HSE06 run on Li2NbI6 [R-3] finished: magnitude of the largest Nb magnetic moment within atomic spheres = 0.79 Bohr magnetons
PBEsol run on TeCl4 [C2/c, no. 15] finished: mean atomic volume = 33.4 Å³/atom; vs experimental value: volume 30.23 Å³/atom (diffraction)
r2SCAN run on YCu2Ge2 [I4/mmm, no. 139], face: (0 0 1) finished: {001} Wulff area fraction = 0.0 %
r2SCAN run on ScIr2B2 [I4/mmm] finished: Vzz at the Sc nucleus = -5.73 ×10²¹ V/m², EFG asymmetry (Sc) = 0.00, unsigned quadrupole coupling constant (QCC) of Sc = 30.5 MHz, highest pure quadrupole resonance frequency of scandium = 6.53 MHz, EFG asymmetry (B) = 0.00